Q: What does PET-OMat-S (machine-learned potential) give for orthorhombic VMoIrCu [Pmmm]?
A: The volume per atom is 14 Å3/atom.

Task: estimate the HSE06 hybrid DFT result for rhombohedral Ba2SrSc4O9 [R-3m].
Answer: volume per atom 14 Å3/atom

Q: What does DFT (PBE) give for B1 CeN?
A: The volume per atom is 16 Å3/atom.
In the lab, it shows a volume of 15.73 Å³/atom (diffraction).

Q: What does r2SCAN meta-GGA give for PbV2O6 [C2/m]?
A: The volume per atom is 14 Å3/atom.

Q: What does r2SCAN meta-GGA give for UMoO6 [P4/nmm]?
A: The volume per atom is 25 Å3/atom.
Experiment gives UMoO6 (P21/c) a volume of 16.21 Å³/atom (diffraction).

Task: estimate the r2SCAN meta-GGA result for Cu4MnTe4 [C2/m].
Answer: volume per atom 22 Å3/atom

Task: estimate the r2SCAN meta-GGA result for tetragonal CoZn3 [I4/mmm].
Answer: volume per atom 13 Å3/atom

Task: estimate the r2SCAN meta-GGA result for rhombohedral Cm6ReO12 [R-3].
Answer: volume per atom 15 Å3/atom